DFT results

- hexachlorobenzene (C₆Cl₆): HSE06+D3(BJ) CBM effective mass 2.40 m0
- K₂DyHoO₄ [P2/m]: DFT (r2SCAN) average volume per atom 15.9 Å³/atom
- ZrCd7Sb16 [C2], (100) surface: DFT (r2SCAN) γ_surf 0.35 J m⁻²
- CaMg4Ag [Pmma]: DFT (r2SCAN) reflectivity (450 nm) 80 %, reflectivity (550 nm) 80 %, reflectivity (633 nm) 77 %, reflectivity (650 nm) 76 %
- SnSiO₄ [Cmmm]: SCAN E_form -2.31 eV atom⁻¹
- Heusler Co₂MnSi: MS2 average volume per atom 10.9 Å³/atom; vs lab value: volume 11.09 Å³/atom (diffraction)
- Pb7CuSn8Te16 [P1]: HSEsol total magnetic moment per atom 0.00 Bohr magnetons per atom
- K₂LiGeBr₅ [Cmc2₁]: r2SCAN+SOC r²SCAN energy gap with spin-orbit interaction 2.66 eV
- LiMg₄InSi [P4/mmm]: DFT (r2SCAN) theoretical VBM–CBM gap 0.00 eV
- Ga₂Si₂O₇ [P2₁/c], electrons: HSE06+SOC maximum S²σ/τ at 600 K 7.3 ×10¹⁰ W/(m K² s), maximum S²σ/τ at 900 K 13 ×10¹⁰ W/(m K² s)
- AgAu₂InSn₂ [P-4m2]: WC E_form -0.09 eV atom⁻¹
- AgTeSeBr [P2₁/c]: r2SCAN+rVV10 E_form -0.24 eV atom⁻¹
- Cs2Zn3S4 [Ibam]: hybrid DFT (HSE06) theoretical smallest valence-to-conduction band separation at the same k-point 3.99 eV, theoretical E_gap with SO coupling 3.95 eV
- AgAu₂Te₄ [I4₁/a]: r2SCAN+rVV10 small-sphere absorption in water over the 400–700 nm range 18 μm²/μm³, small-sphere absorption in water over the 700–1350 nm range 4.9 μm²/μm³
- CN [Pnnm], T = 600 K: DFT (r2SCAN) Λ_median of heat-carrying phonons 54 nm, κ-weighted median phonon speed 8.7 km s⁻¹, κ-weighted median phonon relaxation time 5.6 ps
- HZO (HfZrO₄) [Pc], complex formed by a F substitutional on O and a Zr vacancy, atomically ordered alloy: hybrid DFT (HSE06) (remark: F_O–v_Zr can rearrange into a lower defect) charge-state transition level (-/3-) referenced to the VBM 1.70 eV, charge-state transition level (-/3-) under the CBM 3.88 eV
- Mg₃Ru₃Ge₂Si [P-62m]: hybrid DFT (HSE06) theoretical VBM–CBM gap 0.00 eV
- VRh on 4H-SiC(000-1): r2SCAN with HSE06 band edges (remark: this method failed its lab check) n-type Schottky barrier height 1.08 eV, p-type Schottky barrier height 2.05 eV
- Pt₅In [Cmmm]: DFT (r2SCAN) G 59.4 GPa, elastic modulus 164 GPa, ν 0.38, crystallographic density D_x 19 g/cm³, incompressibility K 234 GPa, universal elastic anisotropy index 0.56
- Np₂Rh₂In (100) [P4/mbm], thickness t = 7.5 Å: DFT (PBEsol) near-Fermi-level density of states (DOS, window half-width ≈ 0.2 eV) 2.838 states/eV per atom, spin polarisation in the vicinity of the Fermi level 73.42 %, maximum site-projected spin moment 3.438 Bohr magnetons
- AgMnPuO6 [P-31c]: r2SCAN+U E_hull 166 meV per atom, crystallographic density D_x 7.23 g/cm³
- CaPdAg [Imma]: PET-OMat-S (machine-learned potential) (remark: without LO-TO splitting) highest optical phonon frequency at Γ 216 1/cm
- silver gallium selenide (AgGaSe₂) [R-3m]: DFT (PBEsol) E_form -0.29 eV atom⁻¹; vs lab value: AgGaSe2 (I-42d): formation enthalpy -239.4 kJ/mol (298 K, EMF)
- AgMn₃O₈ [C2/m], T = 600 K: r2SCAN+U lattice thermal conductivity (k_L) 2.3 W m-1 K-1, κ_lat without phonon-isotope scattering 2.3 W m-1 K-1, lattice thermal conductivity at a grain size of 100 nm 2.0 W m-1 K-1, lattice thermal diffusivity 0.74 mm²/s, C_V/V 3.06 MJ/(m³ K), mode-heat-capacity-weighted average anharmonic linewidth as a percentage of frequency 6.5
- Li₅PS [P4/mmm]: SOGGA m_h* (harmonic average over directions) 0.421 m0, shear modulus (VRH average) 39.45 GPa, Young's modulus (Voigt–Reuss–Hill average) 91.50 GPa, elastic tensor component C11 111.0 GPa, elastic tensor component C12 -1.20 GPa
- Mn2Ge [Pnma]: DFT (r2SCAN) worst-axis resistivity scaling figure of merit ρ_0 × λ 24.8 ×10⁻¹⁶ Ω m²
- BaMgTe2 [Pnma], interstitial Te: r2SCAN+rVV10 with HSE06 band edges (remark: further charges may be stable) free-to-bound emission linewidth at 300 K (hole capture in charge state -1) 0.45 eV
- CaGa₄O₇ [C2/c], O vacancy, 4e site, x = 0, y = 0.46, z = 0.25, in the growth limit that most favours the defect: r2SCAN with HSE06 band edges (remark: further charges may be stable) defect formation energy with E_F halfway between the VBM and CBM 0.13 eV
- CaCu₃Ir₄O₁₂ [Im-3], Ag substitutional on Cu, 1 out of 6: DFT (PBEsol) substitution energy E_sub 1.29 eV
- W2Mn3Si [P63/mmc]: DFT (r2SCAN) (remark: metallic, and in good metals electrons carry most of the heat) K/G 1.61, longitudinal sound velocity 6.15 km s⁻¹, shear sound velocity 3.59 km s⁻¹, average sound speed v_avg 3.98 km s⁻¹, Debye temperature (Θ_D) 508 K, theoretical minimum κ_L 1.4 W m-1 K-1
- Mg₅TeSe₄ [Immm]: DFT (r2SCAN) B_0 62 GPa
- YSi₂ (001) [I4₁/amd]/Ni₂Ge (001) [Pnma] stack, fit 2: r2SCAN+rVV10 interface separation energy 3.98 J m⁻², shortest interatomic distance across the interface 2.25 angstrom, ΔΦ (YSi₂ relative to Ni₂Ge) -0.167 eV